First-principles data

cassiterite (SnO2) by LDA -> computed min. direct gap 1.133 eV [observed: band gap = 3.5 eV (rutile)]
W2Se3Te, two-dimensional (2D) nanosheet, biaxial strain ε∥ = +2% by HSE06 -> computed min. direct gap 1.656 eV
icosahedral boron arsenide (B6As) by HSE06 -> computed min. direct gap 3.577 eV [observed: B6As (R-3m): smallest direct gap = 3.46 eV (film, room-temperature spectroscopic ellipsometry)]
AlSc2N3 [No. 139], +3% axial strain in the [001] direction by PBEsol -> computed min. direct gap 0.339 eV
LaCl3 [P63/m], on the lattice of LaBr3 by PBE+D3(BJ) -> computed min. direct gap 3.473 eV [observed: LaCl3 (hexagonal, P63/m): band gap = 7.0 eV (single crystal, Ce-doped)]
otavite (CdCO3) [R-3c] by LDA -> computed min. direct gap 3.599 eV
Rb2S [No. 225], at the lattice parameters of Rb2Se by revPBE -> computed min. direct gap 2.264 eV
B1 MgO, under 9 GPa pressure by HSE06@PBE -> computed min. direct gap 7.029 eV [observed: MgO (NaCl type, Fm-3m) at ambient pressure: band gap = 8.0 eV]
MoW3S2Se6 [No. 6] by PBEsol+SOC -> computed min. direct gap 0.899 eV
normal spinel Al2MgO4, -2% axial strain in the [001] direction by PBEsol -> computed min. direct gap 5.270 eV
monoclinic Li2SO4 (100), 8.1 Å slab by r2SCAN -> computed min. direct gap 6.697 eV
In5GaN6 [No. 156] by PBE0 -> computed min. direct gap 1.398 eV
Cd3SeTe2 [Imm2], +0.75% biaxial strain in the (010) plane by HSE06@PBE -> computed min. direct gap 1.212 eV
zincblende BeSe, under 20 GPa pressure by HSE06 -> computed min. direct gap 6.002 eV [observed: BeSe (zincblende, F-43m) at ambient pressure: smallest direct gap = 5.5 eV (direct gap at zone centre)]
3R-GaSe, (0001) biaxial strain, ε = +3% by GW (G0W0 from PBE) -> computed min. direct gap 0.829 eV [observed: unstrained GaSe (R3m): band gap = 2.1 eV (Photoluminescence)]
BVO4 [No. 82], under 2 GPa pressure by GW (G0W0 from PBEsol) -> computed min. direct gap 5.373 eV
ZnMgSSe [No. 156], (0001) biaxial strain, ε = -1.5% by PBE0@PBE -> computed min. direct gap 3.478 eV
zinc-blende GaAs [F-43m], -3% biaxial strain in the (111) plane by WC -> computed min. direct gap 0.487 eV [observed: unstrained GaAs (cubic, F-43m): band gap = 1.35 eV]
Ga6Al2Te3Se3S2 [No. 6], under 6 GPa pressure by PBE+D3(BJ) -> computed min. direct gap 0.571 eV
WSTe [No. 164], (0001) in-plane biaxial strain of -2.25%, no out-of-plane cell relaxation by PBE0 -> computed min. direct gap 2.679 eV
rocksalt CaO [No. 225] by PBEsol -> computed min. direct gap 3.899 eV [observed: smallest direct gap = 6.88 eV (NaCl structure, 2 K, at X)]
WSSe [No. 164], (0001) in-plane biaxial strain of +3%, no out-of-plane cell relaxation by PBE+D3(BJ) -> computed min. direct gap 1.375 eV [observed: WSSe (alloy, P63/mmc): optical gap = 1.77 eV (1 layer, micro-photoluminescence peak)]
Zn2MgO3 [No. 156] by PBE0 -> computed min. direct gap 3.689 eV [observed: Zn2MgO3 (alloy, P63mc): band gap = 3.99 eV (film, optical transmission)]
AlBN2 (010) [No. 8], 5.3 Å slab by HSE06@PBE -> computed min. direct gap 3.364 eV